{"formula": "K3TlPu2S6", "sg": "C2/m", "xc": "r2SCAN+rVV10 shifted to the HSE06 gap", "refractive index extrapolated to infinite wavelength": 2.66, "ε∞": 7.07, "refractive index at 589 nm": 2.38, "double refraction at long wavelengths": 0.587, "Δn(589 nm)": 0.121, "direct absorption onset at α = 1 μm⁻¹ [eV]": 0.85}
{"formula": "Ho3CuSiS7", "sg": "P6_3", "xc": "r2SCAN shifted to the HSE06 gap", "refractive index extrapolated to infinite wavelength": 2.57, "ε∞": 6.61, "refractive index at 589 nm": 2.71, "double refraction at long wavelengths": 0.068, "Δn(589 nm)": 0.089, "V-number": 14}
{"formula": "Li3TmBi2Se6", "sg": "C2/m", "xc": "r2SCAN shifted to the HSE06 gap", "refractive index extrapolated to infinite wavelength": 3.03, "ε∞": 9.18, "refractive index at 589 nm": 3.47, "double refraction at long wavelengths": 0.164, "Δn(589 nm)": 0.271, "direct absorption onset at α = 1 μm⁻¹ [eV]": 2.72}
{"formula": "Cs2PaOCl5", "sg": "I4mm", "xc": "r2SCAN shifted to the HSE06 gap + spin-orbit coupling", "refractive index extrapolated to infinite wavelength": 1.69, "ε∞": 2.87, "refractive index at 589 nm": 1.72, "double refraction at long wavelengths": 0.012, "Δn(589 nm)": 0.010, "V-number": 43}
{"formula": "KBaHI2", "sg": "P4/nmm", "xc": "r2SCAN+rVV10 shifted to the HSE06 gap", "refractive index extrapolated to infinite wavelength": 1.90, "ε∞": 3.60, "refractive index at 589 nm": 1.95, "double refraction at long wavelengths": 0.012, "Δn(589 nm)": 0.012, "V-number": 24}
{"formula": "ZnIn2SnAs4", "sg": "I-42m", "xc": "r2SCAN+rVV10 shifted to the HSE06 gap", "refractive index extrapolated to infinite wavelength": 3.51, "ε∞": 12.3, "refractive index at 589 nm": 4.08, "double refraction at long wavelengths": 0.027, "Δn(589 nm)": 0.019, "direct absorption onset at α = 1 μm⁻¹ [eV]": 0.63}
{"formula": "rock-salt KCl", "sg": "Fm-3m", "lab value": "refractive index 1.4904 (sylvite, at 589.33 nm, in air), electronic permittivity 2.19", "xc": "r2SCAN+rVV10 shifted to the HSE06 gap", "refractive index extrapolated to infinite wavelength": 1.54, "ε∞": 2.38, "refractive index at 589 nm": 1.56, "V-number": 51, "direct absorption onset at α = 1 μm⁻¹ [eV]": 6.61, "calculated blueshift of the absorption onset from the bandgap [eV]": 0.01}
{"formula": "Ag5ClF4", "sg": "I4/m", "xc": "r2SCAN shifted to the HSE06 gap", "refractive index extrapolated to infinite wavelength": 1.98, "ε∞": 3.93, "refractive index at 589 nm": 2.07, "double refraction at long wavelengths": 0.005, "Δn(589 nm)": 0.003, "direct absorption onset at α = 1 μm⁻¹ [eV]": 2.90}
{"formula": "YCu2ScTe4", "sg": "P2/m", "xc": "r2SCAN+rVV10 shifted to the HSE06 gap", "refractive index extrapolated to infinite wavelength": 3.30, "ε∞": 10.9, "refractive index at 589 nm": 4.15, "double refraction at long wavelengths": 0.126, "Δn(589 nm)": 0.849, "direct absorption onset at α = 1 μm⁻¹ [eV]": 1.57}
{"formula": "NaAlH4", "sg": "I4_1/a", "xc": "r2SCAN shifted to the HSE06 gap", "refractive index extrapolated to infinite wavelength": 1.71, "ε∞": 2.94, "refractive index at 589 nm": 1.75, "double refraction at long wavelengths": 0.015, "Δn(589 nm)": 0.017, "V-number": 28}
{"formula": "RbIrS2", "sg": "R3m", "xc": "r2SCAN shifted to the HSE06 gap", "refractive index extrapolated to infinite wavelength": 2.71, "ε∞": 7.36, "refractive index at 589 nm": 2.98, "double refraction at long wavelengths": 0.482, "Δn(589 nm)": 0.641, "direct absorption onset at α = 1 μm⁻¹ [eV]": 2.47}
{"formula": "SbP5", "sg": "Cm", "xc": "r2SCAN+rVV10 shifted to the HSE06 gap", "refractive index extrapolated to infinite wavelength": 3.46, "ε∞": 12.0, "refractive index at 589 nm": 3.67, "double refraction at long wavelengths": 0.318, "Δn(589 nm)": 0.945, "direct absorption onset at α = 1 μm⁻¹ [eV]": 1.35}
{"formula": "K2ZrTeO6", "sg": "Fm-3m", "xc": "r2SCAN shifted to the HSE06 gap", "refractive index extrapolated to infinite wavelength": 1.91, "ε∞": 3.65, "refractive index at 589 nm": 1.94, "V-number": 39, "direct absorption onset at α = 1 μm⁻¹ [eV]": 5.39, "calculated blueshift of the absorption onset from the bandgap [eV]": 1.24}
{"formula": "hexagonal antiperovskite Ba3BiN", "xc": "r2SCAN shifted to the HSE06 gap + spin-orbit coupling", "refractive index extrapolated to infinite wavelength": 3.09, "ε∞": 9.56, "refractive index at 589 nm": 3.68, "double refraction at long wavelengths": 0.139, "Δn(589 nm)": 0.134, "direct absorption onset at α = 1 μm⁻¹ [eV]": 1.16}
{"formula": "C12H7FO3", "sg": "P-1", "xc": "r2SCAN+rVV10 shifted to the HSE06 gap", "refractive index extrapolated to infinite wavelength": 1.88, "ε∞": 3.54, "refractive index at 589 nm": 1.97, "double refraction at long wavelengths": 0.634, "Δn(589 nm)": 0.777, "V-number": 12}
{"formula": "BaCa2Ge3O9", "sg": "P-1", "xc": "r2SCAN shifted to the HSE06 gap", "refractive index extrapolated to infinite wavelength": 1.75, "ε∞": 3.07, "refractive index at 589 nm": 1.77, "double refraction at long wavelengths": 0.022, "Δn(589 nm)": 0.023, "V-number": 49}
{"formula": "MgMnV(PO4)2F2", "sg": "P-1", "xc": "r2SCAN+U shifted to the HSE06 gap", "refractive index extrapolated to infinite wavelength": 1.97, "ε∞": 3.89, "double refraction at long wavelengths": 0.609, "Δn(589 nm)": 0.988, "direct absorption onset at α = 1 μm⁻¹ [eV]": 1.52}
{"formula": "CaHI", "sg": "P4/nmm", "xc": "r2SCAN+rVV10 shifted to the HSE06 gap", "refractive index extrapolated to infinite wavelength": 2.05, "ε∞": 4.21, "refractive index at 589 nm": 2.12, "double refraction at long wavelengths": 0.017, "Δn(589 nm)": 0.010, "V-number": 22}
{"formula": "Na5IBr4", "sg": "I4/mmm", "xc": "r2SCAN+rVV10 shifted to the HSE06 gap", "refractive index extrapolated to infinite wavelength": 1.73, "ε∞": 2.98, "refractive index at 589 nm": 1.76, "double refraction at long wavelengths": 0.002, "Δn(589 nm)": 0.002, "V-number": 33}
{"formula": "C5H11F3N2", "sg": "P-1", "xc": "r2SCAN+rVV10 shifted to the HSE06 gap", "refractive index extrapolated to infinite wavelength": 1.56, "ε∞": 2.45, "refractive index at 589 nm": 1.58, "double refraction at long wavelengths": 0.171, "Δn(589 nm)": 0.185, "V-number": 46}
{"formula": "Rb4PaNp3O12", "sg": "C2/m", "xc": "r2SCAN shifted to the HSE06 gap", "refractive index extrapolated to infinite wavelength": 2.00, "ε∞": 4.00, "refractive index at 589 nm": 2.05, "double refraction at long wavelengths": 0.041, "Δn(589 nm)": 0.073, "V-number": 22}
{"formula": "ZnNi4O5", "sg": "C2/m", "xc": "r2SCAN+U shifted to the HSE06 gap", "refractive index extrapolated to infinite wavelength": 2.16, "ε∞": 4.67, "refractive index at 589 nm": 2.22, "double refraction at long wavelengths": 0.002, "Δn(589 nm)": 0.002, "V-number": 25}
{"formula": "C4H17N2O12P3Zn2", "sg": "Pc", "xc": "r2SCAN+rVV10 shifted to the HSE06 gap", "refractive index extrapolated to infinite wavelength": 1.57, "ε∞": 2.47, "refractive index at 589 nm": 1.58, "double refraction at long wavelengths": 0.024, "Δn(589 nm)": 0.025, "V-number": 79}
{"formula": "CsCaRhF6", "sg": "Imma", "xc": "r2SCAN shifted to the HSE06 gap", "refractive index extrapolated to infinite wavelength": 1.55, "ε∞": 2.40, "refractive index at 589 nm": 1.57, "double refraction at long wavelengths": 0.073, "Δn(589 nm)": 0.104, "V-number": 29}